Compound; Symmetry; Theory; Result; lab value
TiPdGe; Pnma; PET-OMAD-S (machine-learned potential); "lowest zone-center optical phonon frequency (negative if imaginary) 89.32 cm-1; orientation-averaged linear thermal expansion coefficient αL(300 K) 10.21 10⁻⁶/K; overall Grueneisen parameter (T = 300 K) 1.882; heat capacity at 300 K under constant pressure 70.86 J/(mol K); absolute entropy at 298.15 K 91.23 J/(mol K)"; -
CSi7; Amm2; PET-OMAD-S (machine-learned potential); "lowest zone-center optical phonon frequency (negative if imaginary) 66.09 cm-1; orientation-averaged linear thermal expansion coefficient αL(300 K) 0.992 10⁻⁶/K; overall Grueneisen parameter (T = 300 K) 0.161; heat capacity at 300 K under constant pressure 153.28 J/(mol K); absolute entropy at 298.15 K 147.20 J/(mol K)"; -
ordered Ge0.75Sn0.25O2; P2/m, No. 10; GGA-PBEsol; "lowest zone-center optical phonon frequency (negative if imaginary) 132.2 cm-1; orientation-averaged linear thermal expansion coefficient αL(300 K) 5.081 10⁻⁶/K; overall Grueneisen parameter (T = 300 K) 1.115; heat capacity at 300 K under constant pressure 53.85 J/(mol K); absolute entropy at 298.15 K 47.55 J/(mol K)"; -
Cu2ZnSiSe4; I-42m; GGA-PBEsol; "lowest zone-center optical phonon frequency (negative if imaginary) 60.49 cm-1; orientation-averaged linear thermal expansion coefficient αL(300 K) 7.592 10⁻⁶/K; overall Grueneisen parameter (T = 300 K) 0.906; heat capacity at 300 K under constant pressure 186.72 J/(mol K); absolute entropy at 298.15 K 278.88 J/(mol K)"; -
LiCu2Si; Fm-3m, No. 225; PET-OMAD-S (machine-learned potential); "lowest zone-center optical phonon frequency (negative if imaginary) 130.9 cm-1; orientation-averaged linear thermal expansion coefficient αL(300 K) 19.83 10⁻⁶/K; overall Grueneisen parameter (T = 300 K) 2.036; heat capacity at 300 K under constant pressure 90.52 J/(mol K); absolute entropy at 298.15 K 111.12 J/(mol K)"; -
ordered Mg0.5Cd0.5Se; I-42d, No. 122; PET-OMAD-S (machine-learned potential); "lowest zone-center optical phonon frequency (negative if imaginary) 45.02 cm-1; orientation-averaged linear thermal expansion coefficient αL(300 K) 3.623 10⁻⁶/K; overall Grueneisen parameter (T = 300 K) 0.371; heat capacity at 300 K under constant pressure 47.22 J/(mol K); absolute entropy at 298.15 K 78.46 J/(mol K)"; -
NiP2; Pnnm, No. 58; r²SCAN; "lowest zone-center optical phonon frequency (negative if imaginary) 174.4 cm-1; orientation-averaged linear thermal expansion coefficient αL(300 K) 7.286 10⁻⁶/K; overall Grueneisen parameter (T = 300 K) 1.315; heat capacity at 300 K under constant pressure 63.00 J/(mol K); absolute entropy at 298.15 K 57.48 J/(mol K)"; "NiP2 (C2/c): standard entropy 73.3 J/(mol K) (298 K); NiP2 (cubic pyrite type, Pa-3): heat capacity 66.96 J/(mol K) (ceramic, 303.64 K, calorimetry with 4He cooling)"
AuAg2In; P4/mmm, No. 123; r²SCAN; "lowest zone-center optical phonon frequency (negative if imaginary) 68.20 cm-1; orientation-averaged linear thermal expansion coefficient αL(300 K) 22.61 10⁻⁶/K; overall Grueneisen parameter (T = 300 K) 3.107; heat capacity at 300 K under constant pressure 105.12 J/(mol K); absolute entropy at 298.15 K 192.68 J/(mol K)"; -
Ba2Ge; Fm-3m, No. 225; GGA-PBEsol; "lowest zone-center optical phonon frequency (negative if imaginary) 71.84 cm-1; orientation-averaged linear thermal expansion coefficient αL(300 K) 18.05 10⁻⁶/K; overall Grueneisen parameter (T = 300 K) 1.221; heat capacity at 300 K under constant pressure 75.36 J/(mol K); absolute entropy at 298.15 K 155.67 J/(mol K)"; -
BaSrSi; F-43m, No. 216; r²SCAN; "lowest zone-center optical phonon frequency (negative if imaginary) 99.18 cm-1; orientation-averaged linear thermal expansion coefficient αL(300 K) 14.35 10⁻⁶/K; overall Grueneisen parameter (T = 300 K) 1.141; heat capacity at 300 K under constant pressure 73.71 J/(mol K); absolute entropy at 298.15 K 131.40 J/(mol K)"; -
ScNiSn; F-43m, No. 216; r²SCAN; "lowest zone-center optical phonon frequency (negative if imaginary) 166.5 cm-1; orientation-averaged linear thermal expansion coefficient αL(300 K) 10.68 10⁻⁶/K; overall Grueneisen parameter (T = 300 K) 1.586; heat capacity at 300 K under constant pressure 73.95 J/(mol K); absolute entropy at 298.15 K 102.57 J/(mol K)"; -
CrB-type HfAl; Cmcm; GGA-PBEsol; "lowest zone-center optical phonon frequency (negative if imaginary) 88.31 cm-1; orientation-averaged linear thermal expansion coefficient αL(300 K) 8.307 10⁻⁶/K; overall Grueneisen parameter (T = 300 K) 1.482; heat capacity at 300 K under constant pressure 46.90 J/(mol K); absolute entropy at 298.15 K 63.58 J/(mol K)"; -
ordered Sn0.25Si0.75O2; P2/m, No. 10; GGA-PBEsol; "lowest zone-center optical phonon frequency (negative if imaginary) 172.8 cm-1; orientation-averaged linear thermal expansion coefficient αL(300 K) 4.265 10⁻⁶/K; overall Grueneisen parameter (T = 300 K) 1.138; heat capacity at 300 K under constant pressure 47.22 J/(mol K); absolute entropy at 298.15 K 34.53 J/(mol K)"; -
IrRh; R-3m, No. 166; PET-OMAD-S (machine-learned potential); "lowest zone-center optical phonon frequency (negative if imaginary) 140.5 cm-1; orientation-averaged linear thermal expansion coefficient αL(300 K) 6.721 10⁻⁶/K; α⊥c(300 K) 6.425 10⁻⁶/K; linear expansion coefficient α∥c at 300 K 7.312 10⁻⁶/K; overall Grueneisen parameter (T = 300 K) 2.374; heat capacity at 300 K under constant pressure 47.90 J/(mol K)"; -
CuAuSn; F-43m; GGA-PBEsol; "lowest zone-center optical phonon frequency (negative if imaginary) 104.8 cm-1; orientation-averaged linear thermal expansion coefficient αL(300 K) 16.22 10⁻⁶/K; overall Grueneisen parameter (T = 300 K) 2.351; heat capacity at 300 K under constant pressure 75.78 J/(mol K); absolute entropy at 298.15 K 134.10 J/(mol K)"; -
NbRuCuAl; F-43m; GGA-PBEsol; "lowest zone-center optical phonon frequency (negative if imaginary) 125.9 cm-1; orientation-averaged linear thermal expansion coefficient αL(300 K) 9.284 10⁻⁶/K; overall Grueneisen parameter (T = 300 K) 2.038; heat capacity at 300 K under constant pressure 96.56 J/(mol K); absolute entropy at 298.15 K 131.40 J/(mol K)"; -
LuTlTe2; R-3m, No. 166; PET-OMAD-S (machine-learned potential); "lowest zone-center optical phonon frequency (negative if imaginary) 44.36 cm-1; orientation-averaged linear thermal expansion coefficient αL(300 K) 14.10 10⁻⁶/K; α⊥c(300 K) 16.22 10⁻⁶/K; linear expansion coefficient α∥c at 300 K 9.868 10⁻⁶/K; overall Grueneisen parameter (T = 300 K) 1.102; heat capacity at 300 K under constant pressure 99.96 J/(mol K)"; -
SrSnO3; Cmcm, No. 63; GGA-PBEsol; "lowest zone-center optical phonon frequency (negative if imaginary) 88.57 cm-1; orientation-averaged linear thermal expansion coefficient αL(300 K) 8.851 10⁻⁶/K; overall Grueneisen parameter (T = 300 K) 1.405; heat capacity at 300 K under constant pressure 102.70 J/(mol K); absolute entropy at 298.15 K 106.70 J/(mol K)"; -
LiIrGa2; Fm-3m; GGA-PBEsol; "lowest zone-center optical phonon frequency (negative if imaginary) 149.2 cm-1; orientation-averaged linear thermal expansion coefficient αL(300 K) 12.81 10⁻⁶/K; overall Grueneisen parameter (T = 300 K) 1.915; heat capacity at 300 K under constant pressure 94.08 J/(mol K); absolute entropy at 298.15 K 132.12 J/(mol K)"; -
InAl2Sb3; I-4m2, No. 119; PET-OMAD-S (machine-learned potential); "lowest zone-center optical phonon frequency (negative if imaginary) 47.32 cm-1; orientation-averaged linear thermal expansion coefficient αL(300 K) 2.628 10⁻⁶/K; overall Grueneisen parameter (T = 300 K) 0.293; heat capacity at 300 K under constant pressure 139.86 J/(mol K); absolute entropy at 298.15 K 222.00 J/(mol K)"; -
CoPtSi; F-43m, No. 216; r²SCAN; "lowest zone-center optical phonon frequency (negative if imaginary) 235.7 cm-1; orientation-averaged linear thermal expansion coefficient αL(300 K) 7.158 10⁻⁶/K; overall Grueneisen parameter (T = 300 K) 1.748; heat capacity at 300 K under constant pressure 67.59 J/(mol K); absolute entropy at 298.15 K 80.37 J/(mol K)"; -
Mg3Sr; Fm-3m, No. 225; r²SCAN; "lowest zone-center optical phonon frequency (negative if imaginary) 155.0 cm-1; orientation-averaged linear thermal expansion coefficient αL(300 K) 25.39 10⁻⁶/K; overall Grueneisen parameter (T = 300 K) 1.523; heat capacity at 300 K under constant pressure 100.32 J/(mol K); absolute entropy at 298.15 K 149.80 J/(mol K)"; -
Ga2SbBi; P-4m2, No. 115; GGA-PBEsol; "lowest zone-center optical phonon frequency (negative if imaginary) 39.45 cm-1; orientation-averaged linear thermal expansion coefficient αL(300 K) 6.517 10⁻⁶/K; overall Grueneisen parameter (T = 300 K) 0.687; heat capacity at 300 K under constant pressure 96.32 J/(mol K); absolute entropy at 298.15 K 168.36 J/(mol K)"; -
SrTa2O6; P-31m, No. 162; PET-OMAD-S (machine-learned potential); "lowest zone-center optical phonon frequency (negative if imaginary) 39.09 cm-1; orientation-averaged linear thermal expansion coefficient αL(300 K) 6.788 10⁻⁶/K; overall Grueneisen parameter (T = 300 K) 0.754; heat capacity at 300 K under constant pressure 173.79 J/(mol K); absolute entropy at 298.15 K 205.02 J/(mol K)"; -